Computed values

compound, symmetry, case, functional, result, experiment
GaAl2As3, "P3m1, No. 156", -, PET-OMAD-S (machine-learned potential), lowest optical phonon at the zone centre (negative if imaginary) 56.05 cm⁻¹; mean linear thermal expansion coefficient at 300 K 4.370 10⁻⁶/K; thermal expansion coefficient across the c axis at 300 K 3.949 10⁻⁶/K; thermal expansion coefficient along the c axis at 300 K 5.214 10⁻⁶/K; mean Grüneisen parameter at 300 K 0.528; heat capacity at constant pressure at 300 K 135.60 J/(mol K), -
AlB2-type YB2, -, at 12 GPa, PET-OMAD-S (machine-learned potential), lowest optical phonon at the zone centre (negative if imaginary) 375.2 cm⁻¹; mean linear thermal expansion coefficient at 300 K 6.984 10⁻⁶/K; thermal expansion coefficient across the c axis at 300 K 3.913 10⁻⁶/K; thermal expansion coefficient along the c axis at 300 K 13.13 10⁻⁶/K; mean Grüneisen parameter at 300 K 1.595; heat capacity at constant pressure at 300 K 51.72 J/(mol K), "YB2 (AlB2 type, P6/mmm) at ambient pressure: linear thermal expansion coefficient 8.5 10⁻⁶/K (along c, 293 to 873 K); YB2 (P6/mmm) at ambient pressure: linear thermal expansion coefficient 9.4 10⁻⁶/K (in the basal plane, 300 to 900 K), linear thermal expansion coefficient 8.5 10⁻⁶/K (along c, 300 to 900 K)"
antiperovskite Ca3NBi, Pm-3m, -, PET-OMAD-S (machine-learned potential), lowest optical phonon at the zone centre (negative if imaginary) 100.4 cm⁻¹; mean linear thermal expansion coefficient at 300 K 15.37 10⁻⁶/K; mean Grüneisen parameter at 300 K 1.591; heat capacity at constant pressure at 300 K 116.65 J/(mol K); entropy at 298.15 K 161.00 J/(mol K), -
half-Heusler LiInGe, -, -, PBEsol, lowest optical phonon at the zone centre (negative if imaginary) 183.0 cm⁻¹; mean linear thermal expansion coefficient at 300 K 16.96 10⁻⁶/K; mean Grüneisen parameter at 300 K 1.320; heat capacity at constant pressure at 300 K 71.40 J/(mol K); entropy at 298.15 K 100.53 J/(mol K), -